Simulation summary

With r²SCAN, we obtain for the Fe-Pt compound FePt2 [I4/mmm] a calculated Eg (with SOC) of 0.00 eV.
With r²SCAN, we obtain for the Sc-Mg-Fe compound Sc3MgFe [Pmma] a largest local spin moment inside an integration sphere of 2.12 μB, a mean spin splitting ⟨ΔEs⟩ of the filled bands (topmost 1 eV) of 0.042 eV, an average spin splitting within 1 eV above the conduction band minimum of 0.040 eV, a max. current spin polarization P_max of 8 % and an energy change from the most favourable altermagnetic order to the most favourable competing order of 9.8 meV per magnetic atom.
Calculations on the Ag-Ga compound Ag4Ga3 [R-3] with r²SCAN yield a lightness in the CIE L*a*b* color space of 90, an a* (CIELAB colour) of 1, a CIE b* of 1 and a C* value in CIELAB color space of 1.
With r2SCAN+rVV10, we obtain for amorphous SiO2-BaO (molar ratio 83:17) (remark: a learned potential made the glass) an average Z*(Ba) of 2.56 e, an average Z*(O) of -1.68 e and an average Z*(Si) of 3.19 e.
With r2SCAN+rVV10, we obtain for AgInGeTe4 [I-4] a √⟨u²⟩ per Cartesian component for Ag at 298 K of 0.155 Å, a √⟨u²⟩ per Cartesian component for In at 298 K of 0.129 Å, a √⟨u²⟩ per Cartesian component for Ge at 298 K of 0.115 Å and a √⟨u²⟩ per Cartesian component for Te at 298 K of 0.122 Å.
Calculations on Ag2Au5Zn2In [P4/mbm] with r²SCAN yield a lightness in the CIE L*a*b* color space of 92, an a* (CIELAB colour) of -2, a CIE b* of 4 and a C* value in CIELAB color space of 5.
Calculations on C7H9BrCuN [C2/c] with r2SCAN+rVV10 yield a ρ of 2.18 g cm⁻³.
Calculations on the (001) surface of Ti3TaO8 [P2] (ending in 2 O over Ti, Ti, 2 O, 2 O and Ti) with r²SCAN yield an E_vac − EF of 4.3 eV.
Calculations on the Fe-Al-Zn compound Fe9Al2Zn [P-3m1] with r2SCAN+rVV10 yield a calculated Eg of 0.0 eV.
With r²SCAN, we obtain for vanadium ruthenium germanide (VRu3Ge2) [P4/nmm] a formation energy of -0.3 eV/atom.
With HSE, we obtain for a Pb-on-Ta substitution (Pb_{Ta}) in D022 TaPd3 (1 in 9) an electronic DOS in a window of about ±0.4 eV centered on the Fermi energy of 0.292 states/eV per atom.
Calculations on the Ag-Zn-Al compound AgZn3Al3 [P6_3/m] with r²SCAN yield an electric field gradient Vzz at Al of -0.61 ×10²¹ V/m², a (Vxx − Vyy)/Vzz at the Al site of 0.81, an absolute value of the nuclear quadrupole coupling constant of aluminum of 2.16 MHz and a highest NQR transition frequency for Al of 0.590 MHz.
With r2SCAN+rVV10, we obtain for Pm-3m Ni3Si(111) on R-3 CaSnO3(0001) (remark: this method failed a lab check: work of separation) a work of separation W_sep of 0.56 J m-2.
With r2SCAN+U, we obtain for Na2CoGeO4 [Pc] a stiffness matrix element C46 of 1.4 GPa.
Calculations on Ba4Sr4Cu7CoO24 [Cm] with r²SCAN yield a Ba 5d partial density of states at the Fermi level per eV per Ba atom of 0.029, a Sr 4d partial density of states at the Fermi level per eV per Sr atom of 0.028, a Cu 3d partial density of states at the Fermi level per eV per Cu atom of 0.36, a Co 3d partial density of states at the Fermi level per eV per Co atom of 0.31 and an O 2p partial density of states at the Fermi level per eV per O atom of 0.71.
Experimentally, HfNiSn (F-43m) has a band gap of 0.49 eV (roughly, above 200 K, from the activation of conduction, on a single crystal). With PBE0, we obtain for half-Heusler HfNiSn [F-43m] a calculated Eg of 1.1 eV.
Calculations on V4AuGa [Cmmm] with r²SCAN yield an ωp of 2.22 eV, a root mean square (RMS) electron velocity on the Fermi surface of 1.67 ×10⁵ m/s, a ρ0λ product of 18.6 ×10⁻¹⁶ Ω m², a minimum plasma frequency of 1.58 eV, a maximum plasma frequency of 2.86 eV and a ρλ product along the best axis of 11.7 ×10⁻¹⁶ Ω m².
Calculations on Li2PdP2O7 [Imma] (at 600 K) with r²SCAN yield a lattice component of thermal conductivity (κl) of 2.4 W m-1 K-1, an isotope-pure lattice thermal conductivity (LTC) of 2.4 W m-1 K-1, a lattice thermal conductivity including grain-boundary scattering (100 nm grains) of 2.0 W m-1 K-1, a phonon thermal diffusivity of 0.83 mm²/s, a heat capacity at constant volume (Cv) of 2.88 MJ/(m³ K) and a mode-heat-capacity-weighted average anharmonic linewidth as a percentage of frequency of 4.0.
Calculations on lithium lead ruthenium oxide (LiPbRu2O8) [C2/m] with HSE yield a max. abs. magnetic moment per Ru atom (within atomic spheres) of 0.62 μB and a max. abs. magnetic moment per O atom (within atomic spheres) of 0.17 μB.
With PBEsol+D3(BJ), we obtain for CaZn3SeTe3 [R3m] a calculated Eg of 1.2 eV.
Calculations on the La-Au-Zn-Sn compound La2Au4Zn3Sn [P-4m2] with r²SCAN yield a La 5d partial density of states at the Fermi level per eV per La atom of 1.13, a La 4f partial density of states at the Fermi level per eV per La atom of 0.11, an Au 5d partial density of states at the Fermi level per eV per Au atom of 0.070, a Zn 3d partial density of states at the Fermi level per eV per Zn atom of 0.008, a Sn 5s partial density of states at the Fermi level per eV per Sn atom of 0.025 and a Sn 5p partial density of states at the Fermi level per eV per Sn atom of 0.33.
With r²SCAN, we obtain for the Sr-Ir-Cu compound SrIrCu3 [Cmcm] an interband part of Im ε(ω) at a photon energy of 3 eV of 11 and an interband part of Im ε(ω) at a photon energy of 5 eV of 5.6.
Calculations on a 4H-SiC channel with an amorphous Hf0.6P0.4O1.6N0.4 dielectric with r2SCAN with hybrid band edges (remark: a learned potential made the glass) yield a valence band offset ΔEv (positive if lower in Hf0.6P0.4O1.6N0.4) of 1.375 eV.
Calculations on the Co-Ni-Sn compound Co15Ni2Sn [Cmcm] with r²SCAN (remark: the magnetic order is undecided) yield a net magnetization of 1.6 μB per atom.
Calculations on CrCl3·6H2O [C2/c] with r2SCAN+U+rVV10 yield a net magnetization of 0.1 μB per atom.
When YOs2 (P63/mmc) is measured, the formation enthalpy is -74.4 kJ/mol, or -0.257 eV/atom (powder, direct synthesis calorimetry at 1473 K). With r2SCANh, we obtain for C14 YOs2 a formation energy of -0.3 eV/atom.
With r²SCAN, we obtain for the Hf-Pt-Bi compound Hf6PtBi2 [P-62m] a B0 of 126 GPa.
With r²SCAN, we obtain for the Ca-Rh-Sn compound Ca3RhSn [Fmmm] a volume per atom of 26 A^3/atom.
Calculations on ordered Mg0.8Zn0.2Pd3 [P4/mmm] with r²SCAN yield a Bader volume averaged over Mg sites of 5.3 Å3, a Bader volume averaged over Pd sites of 17.9 Å3 and a Bader volume averaged over Zn sites of 11.2 Å3.
Calculations on the Ca-Ir-Ga compound CaIr2Ga3 [Cmcm] with r²SCAN yield a Re(ε) at 633 nm of -6.2 and an imaginary part of the relative permittivity at 633 nm of 12.
Calculations on ordered CaHf0.5Ti0.5O3 [I4/m] with SevenNet-0 (machine-learned potential) yield a formation energy of -3.3 eV/atom.
With r²SCAN, we obtain for the V-Mo-Cr compound VMo2Cr [Fm-3m] a volume per atom of 14 A^3/atom.